Mn1 O5 Sr2 Y1 (Cmc21) / r2SCAN+U / electric field gradient Vzz at Y 8.80 ×10²¹ V/m² / electric field gradient asymmetry η at the yttrium nucleus 0.08 / electric field gradient Vzz at Mn 8.45 ×10²¹ V/m² / electric field gradient asymmetry η at the manganese nucleus 0.06 / abs(CQ) for Mn 67.5 MHz / highest Mn NQR frequency 20.2 MHz
Bi1 Cr2 Si1 (P-1) / r2SCAN+rVV10 (remark: the magnetic order is undecided) / total magnetic moment per atom 0.02 μB/atom
BeO (P42/mnm) / r2SCAN0 / calculated band gap 10.41 eV; vs experiment: BeO (wurtzite, P63mc): band gap = 10.59 eV
I4 N2 Rb5 (P2/m) / HSE06 / calculated band gap 1.63 eV
Mn2Al3 (P-1) / r2SCAN / V/N 14.1 Å3/atom
Gd2NF3 (Ibam) / r2SCAN shifted to the HSE06 gap / refractive index at 589 nm for light polarized along a 1.91 / refractive index along the b axis at 589 nm 1.89 / RI at 589 nm (along c) 1.96
Cl1 F1 H1 Rb1 (Ima2) / r2SCAN / average electron effective mass 0.48 mₑ
Ca1 Hf9 Mg2 N3 (P-3m1) / HSE06 / calculated band gap 0.00 eV
C5 Mo1 Zr4 (R-3m) / r2SCAN / unscreened intraband plasma energy 2.72 eV / lowest bulk plasmon energy 21.28 eV / solar-weighted absorptance of an optically thick sample 48 % / visible transmittance T_vis at a film thickness of 10 nm 34 % / width of the energy range where the principal components of Re ε differ in sign 0.00 eV / mean interband ε″ (800–2500 nm) 38
Ca3 Co2 Ga7 (Cmmm) / r2SCAN / plasma energy 2.11 eV / root-mean-square Fermi velocity 3.13 ×10⁵ m/s / product of electrical resistivity ρ and carrier mean free path λ 38.3 ×10⁻¹⁶ Ω m² / ħω_p,min 1.24 eV / maximum plasma energy ħω_p 3.13 eV / ρλ product along the best axis 19.0 ×10⁻¹⁶ Ω m²
C2/c Cu6Sn5(001) on I4/mmm Ca2ZnN2(001) / r2SCAN+rVV10 / shortest nearest-neighbour distance across the interface 1.93 angstrom / interfacial dipole energy 2.85 eV
Se4 Si3 (Pbam), -1.6% uniaxial strain along [010] / r2SCAN / V/N 21.7 Å3/atom
Zr2Pd2CuAuIn2 (P-4m2) / r2SCAN / orbital-resolved DOS at EF for Zr 4d (eV⁻¹ per Zr atom) 0.81 / orbital-resolved DOS at EF for Pd 4d (eV⁻¹ per Pd atom) 0.19 / orbital-resolved DOS at EF for Cu 3d (eV⁻¹ per Cu atom) 0.099 / orbital-resolved DOS at EF for Au 5d (eV⁻¹ per Au atom) 0.13 / orbital-resolved DOS at EF for In 5s (eV⁻¹ per In atom) 0.018 / orbital-resolved DOS at EF for In 5p (eV⁻¹ per In atom) 0.29
As27Ge27S26Se20 glass / r2SCAN+rVV10 (remark: a learned potential made the glass; this method failed its lab check; its conductivities tend to be low) / Allen-Feldman thermal conductivity at 100 K 0.158 W/mK / Allen-Feldman thermal conductivity at 150 K 0.171 W/mK / Allen-Feldman thermal conductivity at 200 K 0.176 W/mK / Allen-Feldman thermal conductivity at 250 K 0.179 W/mK / Allen-Feldman thermal conductivity at 400 K 0.182 W/mK / Allen-Feldman thermal conductivity at 500 K 0.183 W/mK
FeTa4S8 (P63/mmc) / r2SCAN / V/N 18.2 Å3/atom
Cu3 La1 Pd9 (C2/m) / r2SCAN / interband imaginary permittivity ε″ at 0.5 eV 75 / interband imaginary permittivity ε″ at 0.75 eV 49 / interband imaginary permittivity ε″ at 1 eV 37 / interband imaginary permittivity ε″ at 1.25 eV 28 / interband imaginary permittivity ε″ at 1.5 eV 26 / interband imaginary permittivity ε″ at 2 eV 20
Cu1 Pd7 (Fm-3m) / LAK (remark: doubtful) / D(E) averaged from about 0.2 eV below to about 0.2 eV above EF 1.603 states/eV per atom
Al1 Zn1 (R-3m) / r2SCAN (remark: metallic, and in good metals electrons carry most of the heat) / electronic thermal conductivity LσT at 300 K (Wiedemann–Franz) 170 W/mK / bulk modulus divided by modulus of rigidity 3.11 / longitudinal elastic wave velocity (vl) 5.06 km s⁻¹ / transverse sound velocity 2.40 km s⁻¹ / Debye-averaged speed of sound 2.70 km s⁻¹ / Debye temperature 324 K / minimum lattice contribution to the thermal conductivity 0.89 W/mK
ordered PtSe0.5S0.5 (P-4m2) / a photovoltaic cell's simulation (drift-diffusion, with HSE06's gap and AMSET on r2SCAN's bands) / monochromatic cell efficiency η at 520 nm 30.5 % / fill factor under 520 nm laser illumination 82 % / zero-bias spectral responsivity (SR) at a laser wavelength of 520 nm 414 mA/W / Voc (520 nm laser) 0.90 V
Li3 O4 Ru1 (P2/c), O-site F (next to 5 Li and 1 Ru), 1 in 16 / WC / calculated gap between the highest occupied and lowest unoccupied levels 0.139 eV
B1 In2 N1 Sb2 (Cm) / LDA / V/N 21.3 Å3/atom
Ge2 Ru2 Y3 (Pbcm) / r2SCAN / electric field gradient Vzz at Ru 15.6 ×10²¹ V/m² / electric field gradient asymmetry η at the ruthenium nucleus 0.56 / abs(CQ) for Ru 174 MHz / highest Ru NQR frequency 49.5 MHz
tetragonal Cu2S, Cu-site Li, in the growth that favours it most / r2SCAN with HSE06 band edges / formation energy at the VBM for charge state 0 0.33 eV
monoclinic Cu6Sn5 / r2SCAN / shear modulus G 44 GPa / Young modulus 113 GPa; vs experiment: shear modulus = 32.68 GPa (293 K, from Young's modulus and Poisson's ratio measured in compression), Young's modulus = 85.56 GPa (293 K, static compression test)
CsAgS (P-6m2) / MACE-MPA-0 (machine-learned potential) / bulk elastic modulus 26 GPa
interface of AlAs1−xSbx (x = 0.5625) with GaAs1−xSbx (x = 0.375) grown on InP(001) / HSE06 + SOC / Ec(GaAs0.625Sb0.375) - Ec(AlAs0.4375Sb0.5625) -0.484 eV / Ev(AlAs0.4375Sb0.5625) - Ev(GaAs0.625Sb0.375) -0.358 eV / calculated band gap Eg of AlAs0.4375Sb0.5625 1.48 eV / calculated band gap Eg of GaAs0.625Sb0.375 0.637 eV
O6 Pd1 Pt2 Zn1 (Cmmm), at 600 K / r2SCAN / a-axis phonon thermal conductivity κph 8.0 W/mK / LTC along the b-axis 6.2 W/mK / c-axis phonon thermal conductivity kph 12 W/mK
Br6 Cs1 Na1 Np1 (P-31c) / r2SCAN+rVV10 / Np-site μ_spin magnitude (incl. SOC) 2.82 Bohr magnetons / total ms (with SOC) 2.88 μB per formula unit
Pr5Bi3 (P63/mcm) / r2SCAN+rVV10 / bulk elastic modulus 59 GPa
double perovskite Ca2MnReO6 / r2SCAN+U / saturation magnetisation μ_0M_s 0.39 T / spin polarization at the Fermi level -100 %
La3WN5 (I4/mcm) / HSE06 + SOC / 900 K thermoelectric power (TEP) without doping 239 uV/K
Al1 Au1 Zr1 (P-6m2) / PBEsol (remark: without LO-TO splitting) / ω_max(Γ) 334 cm⁻¹